Simulation summary

## KLi2LaI6 (R3)
r2SCAN+rVV10 results
volume: 38.0 Å³ per atom

## Au2Ag (I4/mmm)
r2SCAN+SOC results
volume: 17.3 Å³ per atom

## Ag3CuI4 (I-42m)
r2SCAN+rVV10 results
volume: 32.4 Å³ per atom

## AlB2-type scandium diboride
r2SCAN+D3 results
volume: 9.9 Å³ per atom
expt.: volume = 10.08 Å³/atom (diffraction)

## LiPtIn2 (Fm-3m)
r2SCAN results
volume: 17.5 Å³ per atom

## Cu3Pt2Ni (P3m1)
r2SCAN results
volume: 13.0 Å³ per atom

## V7Cr (I4/mmm), +3% biaxial strain in the (001) plane
r2SCAN-L results
volume: 13.4 Å³ per atom

## Be2SSe (P-4m2), at 4 GPa
HSE06 results
volume: 15.0 Å³ per atom

## Ti2GeN (R-3m)
MS-PBEl results
volume: 13.1 Å³ per atom

## Pt8ZnIn5Ga2 (Amm2)
PBEsol results
volume: 16.4 Å³ per atom

## RbSrBeCl5 (C2/c)
r2SCAN+rVV10 results
volume: 29.6 Å³ per atom

## MnCrF7 (P-1)
r2SCAN+U+rVV10 results
volume: 11.3 Å³ per atom